First-principles data

trigonal V₂Sc₄O₉ (space group P3̄c1)
functional: r2SCAN+U
atomic volume: 11 Å³/atom

MgHg7SSe7 (space group P3m1)
functional: PET-OMAD-S (machine-learned potential)
atomic volume: 28 Å³/atom

tetragonal In₈CoSc₂ (space group P4/mmm)
functional: PBEsol
atomic volume: 21 Å³/atom

rhombohedral Sn₃Si₂ (space group R3m)
functional: r²SCAN
atomic volume: 29 Å³/atom

orthorhombic Ti₃NbC₄ (space group Cmmm)
functional: GFN1-xTB (tight binding)
atomic volume: 9 Å³/atom

rhombohedral LaCsSTe (space group R3m)
functional: r²SCAN
atomic volume: 38 Å³/atom

tetragonal Sc₄Ge₂N (space group I4/mmm)
functional: r²SCAN
atomic volume: 18 Å³/atom

orthorhombic AlB₃P₂Sb₂ (space group Cmm2), at 3 GPa
functional: PET-MAD-S 1.6 (machine-learned potential)
atomic volume: 16 Å³/atom

monoclinic SnZrBaO₅ (space group C2/c)
functional: rigid-ion Morse (force field)
atomic volume: 16 Å³/atom

monoclinic WTl₃Br₆ (space group P2₁/c)
functional: r2SCAN+U+rVV10
atomic volume: 32 Å³/atom

monoclinic Sn₅S₆ (space group C2/m)
functional: r2SCAN+rVV10
atomic volume: 24 Å³/atom

monoclinic HgSb₂F₈ (space group C2/m)
functional: r²SCAN
atomic volume: 16 Å³/atom

orthorhombic NbSi₃CGe₃ (space group Amm2)
functional: HSE06
atomic volume: 16 Å³/atom

tokyoite (Ba₂MnV₂O₉H)
functional: r2SCAN+U
atomic volume: 14 Å³/atom
lab value: volume = 13.60 Å³/atom (293 K, diffraction)

MgAlGaSnAs4 (space group I-4), at 3 GPa
functional: PBEsol+D3(BJ)
atomic volume: 23 Å³/atom

rhombohedral Ni₃CoScMg (space group R3m)
functional: PET-OMat-S (machine-learned potential)
atomic volume: 13 Å³/atom

orthorhombic PtBa (space group Cmcm)
functional: r²SCAN
atomic volume: 30 Å³/atom
lab value: PtBa (P63/mmc): volume = 30.01 Å³/atom (293 K, diffraction)

hexagonal HfAl₂SrO₆ (space group P6̄m2)
functional: PBEsol
atomic volume: 13 Å³/atom

K2AgSbS4 (space group Pnn2)
functional: r2SCAN+rVV10
atomic volume: 26 Å³/atom
lab value: volume = 27.04 Å³/atom (diffraction)

rhombohedral SnNiO₃ (space group R3c)
functional: PBEsol
remark: not the ground state
atomic volume: 11 Å³/atom

Ti2GeC MAX phase (space group P63/mmc)
functional: PBEsol
atomic volume: 13 Å³/atom

orthorhombic TiLiNO (space group Pmmn)
functional: SevenNet-l3i5 (machine-learned potential)
atomic volume: 9 Å³/atom

hexagonal NbBaS₃ (space group P6₃/mmc)
functional: r²SCAN
atomic volume: 24 Å³/atom

rock-salt TmTe, 4f in valence
functional: PBEsol
atomic volume: 29 Å³/atom
lab value: volume = 27.67 Å³/atom (diffraction)

cubic Ga₃Sc₂La₃O₁₂ (space group Ia3̄d)
functional: HSE06
atomic volume: 13 Å³/atom

orthorhombic Ce₂Na₂Br₇ (space group Imm2)
functional: r2SCAN+U
atomic volume: 29 Å³/atom

orthorhombic InHf₃P (space group Cmcm), uniaxial strain ∥ [010]: +1.6%
functional: r²SCAN
atomic volume: 21 Å³/atom

CsAuCdSe2 (space group Cmme), +0.75% biaxial strain in the (001) plane
functional: PBEsol
atomic volume: 30 Å³/atom

tetragonal ZnHgTe₂ (space group I4̄2d)
functional: PBEsol
atomic volume: 31 Å³/atom

tetragonal Bi₂AuCuSr₄ (space group P4/mmm), 1/1 SL
functional: r²SCAN
atomic volume: 31 Å³/atom

Ga3AlN4 (space group R3m)
functional: optPBE-vdW
atomic volume: 12 Å³/atom

Ho6Cu16Al7 (space group Fm-3m)
functional: r²SCAN
atomic volume: 16 Å³/atom